According to HSE06, lithium tetrahydrogallate [No. 80] has a calculated least direct gap of 5.75 eV.
According to r2SCAN+U, LiNiAsO4 [Cmcm] has a calculated least direct gap of 3.52 eV.
In the lab, GaSe (P63/mmc) shows a smallest direct gap of 1.97 eV (powder, diffuse reflectance). According to vdW-DF3-opt2, beta-gallium monoselenide has a calculated least direct gap of 0.65 eV.
At the HSE06 level, CsPbAs [No. 31] shows a calculated least direct gap of 0.93 eV.